DFT results

Compound; Symmetry; System; Method; Remark; Result; measured
Sr2Ag2Pd2ZnGe3; P2; 2/2 superlattice; HSE; -; V/N 20.9 Å³ per atom; -
strontium tellurate (SrTeO4); I41/a; (001) surface plane; r²SCAN; -; surface ionisation energy 7.79 eV; -
La3Pd4Ge4; Immm; -; r²SCAN; -; "rms displacement u_rms of Ge along [100] at T = 298 K 0.114 Å; √⟨u_b²⟩ of Ge at 298 K 0.090 Å; square root of the c-axis mean-square displacement (MSD) of Ge at 298 K 0.089 Å"; -
PtWSe4; R-3m; 1 + 1 superlattice; rev-vdW-DF2; -; V/N 21.9 Å³ per atom; -
C13H13N3OS; P21; -; r2SCAN with spin–orbit coupling; -; r2SCAN band gap with spin-orbit coupling 2.30 eV; -
Au(AsF6)2; P-1; -; r2SCAN+rVV10; -; "E_hull 0.0 meV per atom; cohesive energy per atom 3.40 eV atom⁻¹; volumetric mass density 4.90 g/cc; heat of formation with spin-orbit effects included -2.025 eV atom⁻¹"; -
SrZnIn; C2/m; -; SOGGA; -; DOS within ~0.2 eV of EF 0.521 states/eV per atom; -
Pd15GaBi4; P4/mmm; -; r²SCAN; -; "bare Drude plasma energy 3.23 eV; smallest principal value of unscreened ħω_p 2.51 eV; LSPR quality factor −ε′/ε″ (λ = 633 nm) 0.20; solar absorptance of an opaque sample 38 %; visible light transmittance of a 10 nm film 14 %; width of the hyperbolic region 0.00 eV"; -
MgSn(BO3)2; R-3; -; r²SCAN; -; bulk modulus B 154 GPa; -
Zr3Au2Al4; C2/m; -; r²SCAN; -; "elastic stiffness constant C44 85.0 GPa; elastic stiffness constant C55 49.5 GPa; elastic stiffness constant C66 79.0 GPa; elastic stiffness constant C15 -18.5 GPa; elastic stiffness constant C25 5.6 GPa; elastic stiffness constant C35 -28.4 GPa"; -
LaGaBiSb; C2221; -; r2SCAN+rVV10; -; "G 37 GPa; Young's modulus 92 GPa"; -
Pb4SnTe5; I4/mmm; -; HSE; -; computed Eg 0.87 eV; Pb0.8Sn0.2Te (alloy, Fm-3m): band gap 0.21 eV (300 K, p-type, near-surface region, from extrapolation of capacitance curve, electrolyte capacitance-voltage)
cubic perovskite KTaO3(110) deposited on tetragonal CuInSe2(110); -; -; r2SCAN+rVV10; -; "ideal work of separation 0.909 J/m2; smallest cross-interface atomic separation 2.20 Å; interfacial dipole -0.622 eV"; -
SrLa2GeO6; C2/m; no spin; r2SCAN+U; -; computed Eg 2.72 eV; -
LuMoO4Cl; P-1; -; r²SCAN; -; "rms displacement u_rms of O along [100] at T = 298 K 0.116 Å; √⟨u_b²⟩ of O at 298 K 0.110 Å; square root of the c-axis mean-square displacement (MSD) of O at 298 K 0.122 Å; rms displacement u_rms of Cl along [100] at T = 298 K 0.114 Å; √⟨u_b²⟩ of Cl at 298 K 0.124 Å; square root of the c-axis mean-square displacement (MSD) of Cl at 298 K 0.105 Å"; -
AuSiAs; C2; -; r2SCAN with spin–orbit coupling; The undoped crystal's own electrons and holes change the coefficient by 10 μV/K or more up to 10¹⁸ per cm³ at 600 K and up to 10¹⁹ at 900 K, and the second set's often at heavier doping and lower temperature too. Those values hang on the gap, and on giving electrons and holes the same relaxation time. r2SCAN usually makes a gap too narrow. HSE06 gives these bands a gap of 0.78 eV; "largest principal value of the undoped σ/τ tensor at 300 K 6.2e-05 ×10¹⁸ per Ω m s; largest principal value of the undoped σ/τ tensor at 600 K 0.066 ×10¹⁸ per Ω m s; largest principal value of the undoped σ/τ tensor at 900 K 0.88 ×10¹⁸ per Ω m s; undoped electrical conductivity normalised by relaxation time τ (second principal axis, 300 K) 1.7e-05 ×10¹⁸ per Ω m s; undoped electrical conductivity normalised by relaxation time τ (second principal axis, 600 K) 0.026 ×10¹⁸ per Ω m s; undoped electrical conductivity normalised by relaxation time τ (second principal axis, 900 K) 0.44 ×10¹⁸ per Ω m s"; -
CsCuFe2Br8; C2/m; -; r2SCAN+U+rVV10; -; magnetic moment 0.00 μ_B/atom; -
C14H8Cl2N2O2; P21/c; -; r2SCAN+rVV10; -; effective hole mass parallel to b 24 m0; -
CsK2Ag3Sb2; R-3m; -; r2SCAN+rVV10; -; bulk modulus B 24 GPa; -
Y4GaSiN; Cmcm; -; r²SCAN; -; "wavelength at the reflectance minimum 400 nm; reflectance at the dip 35 %"; -
amorphous In0.59Ga0.3Ge0.11O1.555; -; -; r2SCAN+rVV10; a learned potential made the glass; "dielectric constant (electronic part) 4.05; static dielectric constant 13.8"; -
amorphous silicon magnesium oxynitride (Mg/(Si+Mg) = 0.2, N/(N+O) = 0.39); -; -; a learned potential; -; "specific mass 2.692 g/cc; number of atoms per unit volume 80.843 atoms/nm³; average cation coordination 4.143"; -
MgYPdAu; F-43m; -; HSE; doubtful: it includes the strain energy of another functional's geometry; E_form -0.85 eV atom⁻¹; -
D022 tantalum trialuminide; -; neutral Al monovacancy, Wyck. 2b, frac. coords. 0 0 0.5, Al-rich environment; r²SCAN; -; "formation energy before relaxation 2.23 eV; net moment change 0.0 μ_B"; -
gallium monotelluride (GaTe); R3m; -; r2SCAN+rVV10; -; bulk modulus B 26 GPa; GaTe (C2/m): bulk modulus 36.1 GPa (high-pressure diffraction)
CsTlFe2Cl6; C2/c; -; r2SCAN+U+rVV10; -; "mean net atomic charge of Cs from Bader analysis 0.88 e; mean net atomic charge of Tl from Bader analysis 0.73 e; mean net atomic charge of Fe from Bader analysis 1.33 e; mean net atomic charge of Cl from Bader analysis -0.71 e"; -
LaYInAl; P4mm; -; r²SCAN; -; "In 5s electron count per atom (filled states) 1.2; occupied In 5s band center relative to the Fermi level -5.66 eV; In 5p electron count per atom (filled states) 2.1; occupied In 5p band center relative to the Fermi level -1.91 eV; Al 3p electron count per atom (filled states) 2.0; occupied Al 3p band center relative to the Fermi level -1.85 eV"; -
In0.8125Ga0.1875As0.1875P0.8125/InP on InP(001); -; -; HSE06 with spin–orbit coupling; -; "barrier height for electrons going from In0.8125Ga0.1875As0.1875P0.8125 to InP 0.063 eV; barrier height for holes going from In0.8125Ga0.1875As0.1875P0.8125 to InP 0.127 eV; computed Eg(In0.8125Ga0.1875As0.1875P0.8125) 1.194 eV; computed Eg(InP) 1.384 eV"; -
Y3PtCu3; Imm2; -; r²SCAN; -; "elastic stiffness constant C44 14.4 GPa; elastic stiffness constant C55 16.0 GPa; elastic stiffness constant C66 24.9 GPa"; -
K6MoBr12; R-3; -; r2SCAN+rVV10; -; E_form -1.32 eV atom⁻¹; -
CaNbO3; Pnma; -; r²SCAN; -; "s11(0 K) 5.64 1/TPa; s22(0 K) 3.59 1/TPa; s33(0 K) 5.76 1/TPa; s12(0 K) -0.99 1/TPa; s13(0 K) -2.94 1/TPa; s23(0 K) -0.72 1/TPa"; -
Cr2RhPt9; P4/mmm; -; r²SCAN; -; "elastic stiffness constant C11 337 GPa; elastic stiffness constant C12 200 GPa; elastic stiffness constant C13 196 GPa; elastic stiffness constant C33 335 GPa; elastic stiffness constant C44 102 GPa; elastic stiffness constant C66 106 GPa"; -